Laboratory data

Measurements on Au2Bi (maldonite, C15 type, Fd-3m, Z = 8) yield a volume of the unit cell of 506 Å³.
Measurements on NbAl3 (D0_22, I4/mmm, 16 atoms per cell, face-centred tetragonal cell) yield a volume of the unit cell of 253 Å³.
By experiment, one obtains for BaNClO3 (Pnma, 24 atoms per cell, 302 K, diffraction) a volume of the unit cell of 394 Å³.
Measurements on Gd2Co7 (R-3m, hexagonal axes, 54 atoms per cell, diffraction) yield a volume of the unit cell of 794 Å³.
By experiment, one obtains for C8H5O5Zn (P-1, 38 atoms per cell, 296 K, diffraction) a volume of the unit cell of 386 Å³.
By experiment, one obtains for EuPt4Ge12 (filled skutterudite, Im-3, 34 atoms per cell) a volume of the unit cell of 646 Å³.
By experiment, one obtains for Sr2La(FeO3)3 (alloy, P-3c1, Z = 2, 80 K, synchrotron powder XRD) a volume of the unit cell of 348 Å³.
By experiment, one obtains for La2Zr2O7 (Fd-3m, Z = 8, diffraction) a volume of the unit cell of 1260 Å³.
By experiment, one obtains for SeO2 (P42/mbc, 24 atoms per cell, 286 K, diffraction) a volume of the unit cell of 354 Å³.
Measurements on SrCuSi4O10 (wesselsite, P4/ncc, Z = 4, powder X-ray diffraction) yield a volume of the unit cell of 845 Å³.
Measurements on Tm5Ir4Ge10 (Sc5Co4Si10 type, P4/mbm, Z = 2) yield a volume of the unit cell of 704 Å³.
Measurements on NaCuTe (P4/nmm, Z = 2, diffraction) yield a volume of the unit cell of 136 Å³.
By experiment, one obtains for La2GeI2 (R-3m, hexagonal axes, 15 atoms per cell, diffraction) a volume of the unit cell of 563 Å³.
By experiment, one obtains for LuAl2 (Fd-3m, 24 atoms per cell, X-ray diffraction) a volume of the unit cell of 464 Å³.
Measurements on CrP (Pnma, 8 atoms per cell, diffraction) yield a volume of the unit cell of 100 Å³.
By experiment, one obtains for BaSi3Pt (I4mm, Z = 2, single crystal, single-crystal X-ray diffraction) a volume of the unit cell of 195 Å³.
Measurements on U3Sb4 (I-43d, 28 atoms per cell, diffraction) yield a volume of the unit cell of 757 Å³.
Measurements on CeO (rock salt, Fm-3m, 8 atoms per cell, phase prepared at high pressure) yield a volume of the unit cell of 132 Å³.
Measurements on AmN (NaCl type, Fm-3m, Z = 4) yield a volume of the unit cell of 125 Å³.
By experiment, one obtains for ErMg (Pm-3m, 2 atoms per cell, diffraction) a volume of the unit cell of 53 Å³.
Measurements on Yb15C19 (P-421c, 68 atoms per cell, diffraction) yield a volume of the unit cell of 971 Å³.
By experiment, one obtains for Rh2P (fluorite type, Fm-3m, Z = 4) a volume of the unit cell of 167 Å³.
By experiment, one obtains for Li13P4Br3N10 (Fm-3m, Z = 8, 298 K, diffraction) a volume of the unit cell of 2810 Å³.
By experiment, one obtains for Ti2GaC (P63/mmc, Z = 2, single crystal, X-ray diffraction) a volume of the unit cell of 108 Å³.
By experiment, one obtains for ErGa2 (P6/mmm, Z = 1, diffraction) a volume of the unit cell of 62 Å³.
By experiment, one obtains for C6H6ON2I2 (P-1, Z = 2, 293 K, diffraction) a volume of the unit cell of 458 Å³.
By experiment, one obtains for Mn2O3 (D5_3, Ia-3, 80 atoms per cell, single crystal, Kossel technique) a volume of the unit cell of 835 Å³.
By experiment, one obtains for Rb4LiH3S4O16 (P41, Z = 4, diffraction) a volume of the unit cell of 1720 Å³.
By experiment, one obtains for LiUF5 (tetragonal, I41/a, Z = 16, X-ray diffraction) a volume of the unit cell of 1440 Å³.
Measurements on Co2HfSn (L2_1, Fm-3m, Z = 4) yield a volume of the unit cell of 240 Å³.
Measurements on Sr2Cr3(AsO)2 (I4/mmm, 18 atoms per cell, 4 K, neutron powder diffraction) yield a volume of the unit cell of 299 Å³.
By experiment, one obtains for CsMo2P2O11 (P21/c, Z = 4, diffraction) a volume of the unit cell of 977 Å³.